Simulation summary

crystal, space group, system, experiment, functional, remark, result
BrF3, Cmc2_1, -, -, r²SCAN+rVV10, -, energy above the hull (EAH) 0.0 meV/atom; atomisation energy per atom 1.99 eV per atom; volumetric mass density 3.81 g/cm3
C6H6AgClN4O4, P-1, -, -, HSE, -, theoretical bandgap 4.74 eV
TaCoRuAl5, Pmm2, -, -, GGA-PBEsol, -, lowest Γ-point phonon frequency excluding acoustic modes (imaginary reported as negative) 60.09 cm⁻¹
Pm-3m YbHg(100)/F-43m AlP(100), -, -, -, r²SCAN+rVV10, -, smallest cross-interface atomic separation 2.68 Å; interface dipole barrier -2.44 eV
In3Al2P5, P4/mmm, -, "In3Al2P5 (alloy, P63mc): band gap = 2.23 eV (nanostructure, 300 K, photoluminescence)", WC+SOC, -, theoretical bandgap 0.00 eV
Li2Ta4O11, R-3c, -, -, HSE, -, theoretical bandgap 5.02 eV
LiSr2PuO6, P2_1/c, -, -, r²SCAN shifted to the HSE06 gap, -, n(0) 2.10; optical permittivity ε_opt 4.42; RI at 589 nm 2.19; long-wavelength birefringence 0.012; Δn(589 nm) 0.012; Abbe value 16
lindgrenite (Cu3Mo2O8(OH)2), -, -, -, r²SCAN, -, me* 6.40 m₀
LaMgNiSi2, I-4m2, -, -, r²SCAN, -, unscreened Drude plasma energy 3.67 eV; smallest principal value of unscreened ħω_p 3.29 eV; position of the lowest plasmon resonance 14.89 eV; interband transition threshold 0.34 eV; solar absorptance of an opaque sample 50 %; T_vis of a 10 nm film 29 %
Ca6GaN5, P6_3/mcm, -, -, GW (G₀W₀@r²SCAN), -, theoretical bandgap 1.77 eV
Sc2NiIn, P4/mmm, -, -, r²SCAN, -, Re εr at 633 nm wavelength 5.4; imaginary permittivity ε″ at 633 nm 12
InSbSe4, P2/m, -, -, r²SCAN+rVV10, -, interband imaginary permittivity ε″ at 3 eV 6.1; interband imaginary permittivity ε″ at 5 eV 15
K2AcNpS4, P2/m, -, -, r²SCAN+rVV10, -, magnetic moment 0.00 μB per atom
Mg6Ni2Ag, P-3m1, -, -, MS2, -, theoretical bandgap 0.00 eV
Au8In2Ga, Immm, -, -, r²SCAN, -, average volume per atom 18.6 Å³/atom
FeRhIr, I4mm, -, -, r²SCAN, -, ħω_p 4.60 eV; root-mean-square Fermi velocity 3.31 ×10⁵ m/s; electrical resistivity times electron MFP 8.76 ×10⁻¹⁶ Ω m²; min. plasma freq. 3.64 eV; largest principal value of ωp 5.01 eV; figure of merit ρλ along the optimal transport axis 7.70 ×10⁻¹⁶ Ω m²
CaAu3Ga, Pa-3, -, -, r²SCAN, -, average Bader charge of Ca 1.45 e; average Bader charge of Au -0.66 e; average Bader charge of Ga 0.55 e
SrNiRuGe2, I-4m2, -3% biaxial strain parallel to (001), -, MACE-MPA-0 (machine-learned potential), -, lowest Γ-point phonon frequency excluding acoustic modes (imaginary reported as negative) 110.3 cm⁻¹
anti-K2NiF4-type Ca4Sb2O, -, mobile electrons, -, r²SCAN + spin-orbit coupling, -, peak relaxation-time-normalized power factor at room temperature 2.8 ×10¹⁰ W/(m K² s); peak relaxation-time-normalized power factor at 600 K 9.1 ×10¹⁰ W/(m K² s); peak relaxation-time-normalized power factor at 900 K 21 ×10¹⁰ W/(m K² s)
La4Pt, I4/m, -, -, r²SCAN, -, electric field gradient (EFG) Vzz at lanthanum nuclei 8.47 ×10²¹ V/m²; La NQCC (absolute value) 42.2 MHz; highest ν_NQR(La) 8.91 MHz
SrIr2Ga2, Fddd, -, -, r²SCAN, -, solar absorptance of an opaque sample 50 %; T_vis of a 10 nm film 32 %; spectral extent of optical hyperbolicity 0.00 eV; avg. Im ε_inter for λ from 800 to 2500 nm 33
low-temperature Co3Sn2, -, -, -, "r²SCAN+DMFT at 600 K with a fixed double counting, paramagnetic", -, PM-state E_gap (DMFT) 0.0 eV; DMFT persistent local moment 0.44 Bohr magnetons
YRh2, P6_3/mmc, -, -, r²SCAN, -, spectral extent of optical hyperbolicity 0.00 eV; avg. Im ε_inter for λ from 800 to 2500 nm 61
Ag2GeSiTe4, Fmm2, -, -, r²SCAN+rVV10 shifted to the HSE06 gap, -, n(0) 3.56; optical permittivity ε_opt 12.7; long-wavelength birefringence 1.412; Δn(589 nm) 1.491; photon energy at which the direct absorption coefficient reaches 1 μm⁻¹ 1.28 eV
Bi5O7(NO3), P2_1/c, "Mg substitutional on Bi (MgBi), Wyckoff 4e, x = 0.3, y = 0.56, z = 0.41", -, r²SCAN with HSE06 band edges, further charges may be stable, charge-state transition level (0/1-) referenced to the VBM 0.90 eV; charge-state transition level (0/1-) under the CBM 3.01 eV
glassy GeAsTeS (atomic ratio Ge:As:Te:S = 9:15:56:20), -, -, -, r²SCAN+rVV10, a learned potential made the glass, harmonic cV at 500 K 0.256 J g⁻¹ K⁻¹; harmonic cV at 600 K 0.257 J g⁻¹ K⁻¹
ScZrN2, P4/mmm, -, -, r²SCAN, -, "ρph(300 K) along the best-conducting direction (r2SCAN, SOC-corrected where applicable) 10.12 uOhm cm"
Li3Ti2V2O8, C2/m, -, -, r²SCAN, -, paramagnetic Curie–Weiss temperature -196 K
Rb2BaCeS4, Imma, -, -, r²SCAN+rVV10, -, splitting of the top two valence bands 0.04 eV
CuInV4S8, I-4m2, -, -, r²SCAN shifted to the HSE06 gap, -, n(0) 3.15; optical permittivity ε_opt 9.94; RI at 589 nm 3.06; long-wavelength birefringence 0.038; Δn(589 nm) 0.831; photon energy at which the direct absorption coefficient reaches 1 μm⁻¹ 1.63 eV
KCr2SnO8, P1, -, -, r²SCAN+U, -, 5p orbital population per Sn atom (occupied states) 0.8; occupied Sn 5p band center relative to the valence band maximum -6.16 eV; 2p orbital population per O atom (occupied states) 4.8; occupied O 2p band center relative to the valence band maximum -4.10 eV
TiVW6, P4/mmm, -, -, r²SCAN, -, average atomic basin volume of titanium from Bader analysis 9.3 Å3; average atomic basin volume of vanadium from Bader analysis 10.1 Å3; average atomic basin volume of tungsten from Bader analysis 17.4 Å3